Simulation summary

r2SCAN+U run on K2TlMoF6 (P21/c) finished: electrons per atom (filled shells, Mo 4d) = 3.9, band centre from the valence band top (filled shells, Mo 4d) = -2.44 eV, electrons per atom (filled shells, F 2p) = 5.7, band centre from the valence band top (filled shells, F 2p) = -4.18 eV
LDA run on pyrite-type PbO2 finished: volume = 13.0 Å³ per atom [measured: PbO2 (P42/mnm): volume 13.87 Å³/atom (diffraction)]
r2SCAN run on ScPo (P6_3/mmc) finished: energy of formation = -0.97 eV per atom
r2SCAN+D3(BJ) run on Hf2SnS4Se2 (Cm) finished: hole mass (harmonic mean over directions) = 0.969 m_e
r2SCAN+D4 run on AlTa4Se9 (P3m1) finished: energy of formation = -0.76 eV per atom
HSE06 run on ordered In0.125Ga0.625Al0.25P0.25As0.75 (Fmm2), -3% biaxial strain in the (001) plane finished: computed smallest direct gap = 1.763 eV
r2SCAN+U run on Sr2CoTeO6 (P21/c), at 600 K finished: lattice thermal conductivity (a) = 1.6 W/(m K), lattice thermal conductivity (b) = 1.6 W/(m K), lattice thermal conductivity (c) = 1.6 W/(m K)
r2SCAN run on antifluorite Mg2Ge (Fm-3m) finished: nearest neighbours (Mg–Ge) = 2.76 Å
r2SCAN run on Zn3MnSe4 (I-42m), at 600 K finished: median free path (heat carriers) = 76 nm, median speed (heat carriers) = 2.3 km/s, median lifetime (heat carriers) = 30 ps
HSE06 run on CaGe5Br12 (C2/m) finished: computed band gap with spin-orbit coupling = 3.00 eV
r2SCAN+rVV10 with HSE06 band edges run on InAsS3 (Cmc2_1), nickel substitutional on arsenic (Ni(As)), in the growth that favours it most finished: formation energy with Fermi level in mid gap = 0.33 eV
r2SCAN shifted to the HSE06 gap run on Ba2Ag(BO3)2 (C2/m) finished: refractive index at 589 nm (along b) = 5.67, refractive index at 589 nm (at 5° from a) = 1.80, refractive index at 589 nm (nearly perpendicular to the ab plane) = 2.00
r2SCAN run on Hf3Ti2Zn3 (Immm) (remark: metallic, and in good metals electrons carry most of the heat) finished: bulk over shear modulus = 2.18, longitudinal sound speed = 4.47 km/s, transverse sound speed = 2.38 km/s, mean sound speed = 2.66 km/s, Debye temperature = 304 K, minimum lattice thermal conductivity = 0.76 W/(m K)
r2SCAN run on Pt2CuAl (I4/mmm) finished: volume = 13.8 Å³ per atom
r2SCAN run on Ca2NpO4 (Pbam) finished: energy above hull = 28 meV/atom, cohesive energy = 6.23 eV/atom, density = 6.26 g/cm³, formation energy with spin-orbit coupling = -3.394 eV/atom
HSE06 with spin–orbit coupling run on cinnabar-type HgSe, electrons finished: Seebeck coefficient at 300 K (doping 1e+18 per cm³) = -396 μV/K, Seebeck coefficient at 300 K (doping 1e+19 per cm³) = -204 μV/K, Seebeck coefficient at 300 K (doping 1e+20 per cm³) = -55 μV/K